DFT results

At the r2SCAN+U level, La2NiGeO6 [R-3] shows a volume of 12 Å3/atom.
According to DFT-PBEsol, SnSi3 [P-4m2] (-1.6% uniaxial strain along [100]) has a volume of 23 Å3/atom.
According to r2SCAN+rVV10, Zn$_5$PbP$_2$Br$_6$ [Pm] has a volume of 27 Å3/atom.
At the DFT-PBEsol level, body-centered tetragonal indium shows a volume of 26 Å3/atom. As measured, it has a volume of 26.02 Å³/atom (diffraction).
According to DFT-r2SCAN, nickel manganese iron selenide (NiMn$_2$Fe$_2$Se$_5$) [C2] has a volume of 23 Å3/atom.
At the DFT-r2SCAN level, Cs2SnF6 [P-3m1] shows a volume of 19 Å3/atom.
According to DFT-PBEsol, wurtzite ZnS [P63mc] (started as wurtzite) has a volume of 19 Å3/atom. As measured, ZnS (P63mc) has a volume of 19.81 Å³/atom (diffraction).
At the LAK level, rubidium lanthanum selenide (RbLaSe$_2$) [R$\bar{3}$m] shows a volume of 35 Å3/atom. In the lab, it shows a volume of 33.60 Å³/atom (153 K, diffraction).
According to DFT-PBEsol, ruthenium iridium silicide (RuIrSi$_2$) [P4/mmm] has a volume of 13 Å3/atom.
At the Stillinger-Weber (force field) level, cadmium mercury selenide (Cd$_2$HgSe$_3$) [I$\bar{4}$m2] shows a volume of 28 Å3/atom.
At the DFT-r2SCAN level, zirconium tantalum carbide (Zr$_2$TaC$_3$) [P$\bar{3}$m1] shows a volume of 12 Å3/atom.
According to DFT-r2SCAN, CaCoAsF [P4/nmm] has a volume of 15 Å3/atom.
At the r2SCAN+U level, AlMoO4 [C2/m] shows a volume of 12 Å3/atom.
According to DFT-r2SCAN, scandium magnesium nickel silicide (Sc$_3$MgNi$_2$Si$_4$) [Cm] has a volume of 16 Å3/atom.
According to DFT-PBEsol, Cs$_{2}$CdSeSO$_{6}$ [R3m] has a volume of 18 Å3/atom.
According to DFT (LDA), C15 HfZn2 [Fd-3m] (+1.6% biaxial strain in the (001) plane) has a volume of 15 Å3/atom. As measured, unstrained HfZn2 (Fd-3m) has a volume of 16.34 Å³/atom (diffraction).
According to DFT-r2SCAN, lanthanum copper oxide (La$_2$Cu$_2$O$_5$) [C2/c] has a volume of 13 Å3/atom. Measurements on La2Cu2O5 (Pbam) find a volume of 12.52 Å³/atom (296 K, diffraction).
At the SCAN level, ZnO [F-43m] (-4.5% uniaxial strain along [111]) shows a volume of 12 Å3/atom. In experiments on unstrained ZnO (P63mc), the volume is 11.90 Å³/atom (293 K, diffraction).
At the r2SCAN+rVV10 level, calcium nickel aluminum oxide (CaNi$_2$AlO$_6$) [C2] shows a volume of 11 Å3/atom.
At the DFT-r2SCAN level, iron monosilicide [Pnma] shows a volume of 12 Å3/atom.
According to rev-vdW-DF2, BN [P-6m2] (-3% biaxial strain in the (0001) plane) has a volume of 8 Å3/atom. Experiment gives unstrained BN (F-43m) a volume of 5.91 Å³/atom (diffraction).
According to DFT-PBEsol, vanadium iron antimonide (VFeSb) [P6$_3$/mmc] has a volume of 14 Å3/atom.
According to PET-OMat-S (machine-learned potential), zinc-blende AlAs [F-43m] (-0.8% biaxial strain in the (110) plane) has a volume of 23 Å3/atom. As measured, unstrained AlAs (F-43m) has a volume of 22.67 Å³/atom (diffraction).
According to DFT-PBEsol, the Li-Pd compound LiPd [P$\bar{6}$m2] has a volume of 14 Å3/atom. When LiPd (P-6m2) is measured, the volume is 13.70 Å³/atom (diffraction).